Computed values

crystal; symmetry; system; functional; result; experimental value
YRu; Pm-3m, #221; -; r2SCAN+SOC; heat of formation -0.31 eV per atom; -
wurtzite AlSb; -; samarium on the aluminum site, at the chemical potential limit most favorable to the defect; r2SCAN+rVV10 with HSE06 band edges; E_form (EF at midgap) 2.38 eV; -
KGa3; I-4m2, #119; -; DFT-r2SCAN; volume per atom 23.8 A^3/atom; volume 24.30 Å³/atom (diffraction)
AgCoCl3; C2/c, #15; -; r2SCAN+U+rVV10; volume per atom 23.4 A^3/atom; -
Hf3ZrS2Se6; Pm, #6; nanosheet, 1 layer thick; HSE06+D3; surface electron affinity 4.91 eV; -
La4Re6O19; I23, #197; -; DFT-r2SCAN; compression modulus 134 GPa; -
Na3VO4; Pmn21, #31; ISPIN = 1; r2SCAN+U+rVV10; ρ_calc 2.63 g/cm³; Na3VO4 (cubic): density 2.722 g/cm³
SrCaSn; Pnma, #62; at 300 kelvin; DFT-r2SCAN; "cubic anharmonic force as a percentage of the harmonic force at classical thermal displacements 18; % of heat-carrying phonon scattering from 4ph processes 12; percentage contribution of tunneling to thermal conductivity 5"; -
Pd14PtAg; Amm2, #38; -; DFT-r2SCAN; "plasma frequency 4.69 eV; square root of the mean-square Fermi velocity 3.24 ×10⁵ m/s; λ × ρ0 9.33 ×10⁻¹⁶ Ω m²; plasma frequency along the direction where it is lowest 4.26 eV; largest principal value of ωp 4.98 eV; ρ × λ (best axis) 8.59 ×10⁻¹⁶ Ω m²"; -
Co(CH4N2S)2(SCN)2; P-1, #2; -; r2SCAN+rVV10; "⟨V_Bader⟩(Co) 10.4 Å³; ⟨V_Bader⟩(C) 8.4 Å³; ⟨V_Bader⟩(N) 15.7 Å³; ⟨V_Bader⟩(H) 3.0 Å³; ⟨V_Bader⟩(S) 26.9 Å³"; -
Sc4HfAu5; P4/mmm; -; DFT-r2SCAN; "plasma frequency 5.34 eV; square root of the mean-square Fermi velocity 5.80 ×10⁵ m/s; λ × ρ0 10.5 ×10⁻¹⁶ Ω m²; plasma frequency along the direction where it is lowest 5.16 eV; largest principal value of ωp 5.42 eV; ρ × λ (best axis) 9.85 ×10⁻¹⁶ Ω m²"; -
Zn4SeS3; P-43m, #215; holes; HSE06+SOC; "maximum PF/τ at 300 K 12 ×10¹⁰ W/(m K² s); maximum PF/τ at 600 K 41 ×10¹⁰ W/(m K² s); maximum PF/τ at 900 K 76 ×10¹⁰ W/(m K² s)"; -